{"formula": "orthorhombic CaMn2C2", "sg": "Fddd, No. 70", "case": "spin-polarized, FM", "xc": "PBEsol", "formation energy from the elements [eV atom⁻¹]": -0.17}
{"formula": "monoclinic Nb2VC2", "sg": "C2/m, No. 12", "xc": "r2SCAN", "r2SCAN electron-phonon resistivity at 300 K in the lowest-resistivity direction, including any SOC correction [uOhm cm]": 21.25}
{"formula": "rhombohedral CuAg7", "sg": "R-3m, No. 166", "xc": "r2SCAN", "ε2^inter(3 eV)": 1.5, "ε2^inter(5 eV)": 4.2}
{"formula": "monoclinic Ca2GaSnN3", "sg": "P21/m, No. 11", "xc": "r2SCAN", "ρ [g/cm^3]": 4.72, "decomposition energy ΔEd (compound minus competing phases) [meV per atom]": 69, "cohesive energy per atom [eV atom⁻¹]": 4.23}
{"formula": "cubic LiRhNiIn", "sg": "F-43m, No. 216", "xc": "MACE-MPA-0 (machine-learned potential)", "lowest zone-centre optic mode frequency (negative when imaginary) [cm-1]": 139.4}
{"formula": "orthorhombic Rb2CdTiS4", "sg": "Pmmn, No. 59", "xc": "r²SCAN+rVV10", "atomic volume [Å3/atom]": 29.8}
{"formula": "Zn2Si2As3P", "sg": "C2", "case": "at 300 K", "xc": "r2SCAN", "phonon frequency below which 50% of the heat is carried [cm-1]": 48, "phonon frequency below which 90% of the heat is carried [cm-1]": 93}
{"formula": "monoclinic Sc5Pd", "sg": "C2/m, No. 12", "xc": "PET-MAD-S 1.6 (machine-learned potential)", "atomic volume [Å3/atom]": 22.6}
{"formula": "LaMg3P3", "sg": "P63/mmc", "xc": "r2SCAN", "remark": "has imaginary modes", "optical permittivity ε_opt": 8.18, "index of refraction (n)": 2.86, "optical anisotropy Δn": 0.080, "sub-bandgap reflectance": 0.232, "electronic polarizability [Å³ per formula unit]": 27.8, "highest LO frequency of the IR-active modes [cm-1]": 441}
{"formula": "monoclinic La4Rh2In5", "sg": "P2/m, No. 10", "xc": "r2SCAN", "Drude plasma frequency [eV]": 3.34, "rms Fermi velocity ⟨v_F²⟩^(1/2) [×10⁵ m/s]": 4.56, "ρ·λ [×10⁻¹⁶ Ω m²]": 21.4, "minimum plasma frequency [eV]": 2.89, "max. plasma freq. [eV]": 4.06, "ρλ product along the best axis [×10⁻¹⁶ Ω m²]": 15.2}
{"formula": "tetragonal TbPaMoO6", "sg": "P42nm, No. 102", "xc": "r2SCAN", "remark": "4f levels left out", "energy above the hull (EAH) [meV per atom]": 204, "ρ [g/cm^3]": 7.68, "μ_net without 4f moments [μB per formula unit]": 2}
{"formula": "Pnna BiTaO4(110) on Pmc21 AlGaN2(010) [wurtzite (10-10)], fit 2", "xc": "r²SCAN+rVV10 with HSE06 band edges", "barrier height for holes going from BiTaO4 to AlGaN2 [eV]": -1.04, "barrier height for electrons going from AlGaN2 to BiTaO4 [eV]": -1.22}
{"formula": "TiN(001) deposited on YF3(111)", "xc": "r²SCAN+rVV10", "remark": "this method failed a lab check: a work of adhesion's change between two substrates", "interfacial cleavage energy [J m-2]": 0.92, "W_adh (upper limit 2 × metal surface energy) [J m-2]": 0.92, "θc [deg]": 119}
{"formula": "orthorhombic CaNiZn", "sg": "Pnma, No. 62", "xc": "r2SCAN", "ρλ along the worst axis [×10⁻¹⁶ Ω m²]": 19.1}
{"formula": "monoclinic Sb2S3 (antimony trisulfide)", "sg": "P21/m, No. 11", "xc": "r²SCAN+SOC", "remark": "The undoped crystal's own electrons and holes change the coefficient by 10 μV/K or more up to 10¹⁸ per cm³ at 900 K, and the second set's often at heavier doping and lower temperature too. Those values hang on the gap, and on giving electrons and holes the same relaxation time. r2SCAN usually makes a gap too narrow", "intrinsic S at 600 K [μV/K]": -132, "intrinsic S at 900 K [μV/K]": -107}
{"formula": "Cs2SrV4O12", "sg": "P4/mmm", "case": "electrons", "xc": "HSE06+SOC", "Seebeck coefficient at 600 K and a carrier concentration of 1e+18 cm⁻³ [μV/K]": -714, "Seebeck coefficient at 600 K and a carrier concentration of 1e+19 cm⁻³ [μV/K]": -516, "Seebeck coefficient at 600 K and a carrier concentration of 1e+20 cm⁻³ [μV/K]": -321, "Seebeck coefficient at 600 K and a carrier concentration of 1e+21 cm⁻³ [μV/K]": -145}
{"formula": "triclinic C6H5ClN2", "sg": "P-1, No. 2", "case": "under 6 GPa", "xc": "rVV10", "theoretical band gap [eV]": 2.00}
{"formula": "tetragonal NpCuPO", "sg": "P4/nmm, No. 129", "xc": "r2SCAN", "net magnetic moment μ [μ_B/atom]": 0.00}
{"formula": "tetragonal SrAl3Si", "sg": "I4mm, No. 107", "xc": "r2SCAN", "net magnetic moment μ [μ_B/atom]": 0.00}
{"formula": "Ba2CaV2O8", "sg": "R-3m", "xc": "PBEsol", "electron effective mass [mₑ]": 1.78}
{"formula": "iridarsenite (IrAs2)", "sg": "P21/c", "xc": "r2SCAN", "shear modulus G [GPa]": 111, "Young's modulus of elasticity [GPa]": 273}
{"formula": "cubic ordered Ga0.75Al0.25N", "sg": "P-43m, No. 215", "case": "C(N)", "xc": "r²SCAN with HSE06 band edges", "remark": "further charges may be stable", "number of unpaired electrons in the +1 charge state": 2, "number of unpaired electrons in the 0 charge state": 1, "number of unpaired electrons in the -1 charge state": 0.00}
{"formula": "cubic Ba2LaRhO6", "sg": "Fm-3m, No. 225", "case": "S(O), site fraction 1/18", "xc": "PBEsol", "electronic DOS in a window of about ±0.4 eV centered on the Fermi energy [states/eV per atom]": 0.434, "spin polarisation of the electronic states near the Fermi level [%]": -43.27, "total spin magnetic moment of the cell [μ_B]": 5.969, "maximum site-projected spin moment [μ_B]": 0.969}
{"formula": "YN", "sg": "P63/mmc", "xc": "HSE06", "theoretical min. direct gap [eV]": 1.32, "ρ [g/cm^3]": 5.76, "decomposition energy ΔEd (compound minus competing phases) [meV per atom]": 365, "experimental value": "YN (Fm-3m): smallest direct gap 1.45 eV (powder, optical absorption edge), density 5.89 g/cm³ (X-ray density)"}
{"formula": "monoclinic ScSi2 (scandium disilicide)", "sg": "C2/m, No. 12", "xc": "r2SCAN", "elastic modulus c11 [GPa]": 208, "elastic modulus c12 [GPa]": 60.3, "elastic modulus c13 [GPa]": 44.2, "elastic modulus c22 [GPa]": 194, "elastic modulus c23 [GPa]": 81.5, "elastic modulus c33 [GPa]": 133}
{"formula": "YAu", "sg": "Cmcm", "xc": "r2SCAN", "ρ [g/cm^3]": 9.981, "mean distance to the closest neighbouring atom [Å]": 3.009, "unit-cell parameter a [Å]": 3.739, "length of lattice vector b [Å]": 10.98, "unit-cell edge length c [Å]": 4.634, "avg. NN distance at the Au site (9 neighbors) [Å]": 3.040}
{"formula": "rhombohedral AgAsO3", "sg": "R-3, No. 148", "xc": "r2SCAN", "shear modulus G [GPa]": 31.9, "Young's modulus of elasticity [GPa]": 88.3, "Poisson's ratio σ": 0.39, "ρ [g/cm^3]": 6.43, "bulk modulus under hydrostatic loading [GPa]": 124, "universal anisotropy": 10}
{"formula": "Fm-3m Al(111) on P21/c MoO2(010), fit 3", "xc": "r²SCAN+rVV10", "work of separation (WoS) [J m-2]": 2.83, "shortest distance across the interface [Å]": 1.84, "contact potential difference Φ(Al) − Φ(MoO2) [eV]": -2.10}
{"formula": "WIrZn", "sg": "P4/nmm", "xc": "r2SCAN", "W-5d N(EF) per eV per W atom": 0.49, "Ir-5d N(EF) per eV per Ir atom": 0.24, "Zn-3d N(EF) per eV per Zn atom": 0.005}
{"formula": "tetragonal Sc2ZnGa8", "sg": "P4/mmm, No. 123", "xc": "r2SCAN", "theoretical band gap [eV]": 0.00}
{"formula": "tetragonal HgTh6Te5", "sg": "P4/mmm, No. 123", "xc": "r²SCAN+rVV10", "formation energy from the elements [eV atom⁻¹]": -1.04}
{"formula": "monoclinic PdAuSb4", "sg": "P21/c, No. 14", "xc": "r2SCAN", "average Bader volume per Pd atom [Å³]": 20.0, "average Bader volume per Au atom [Å³]": 23.8, "average Bader volume per Sb atom [Å³]": 25.4}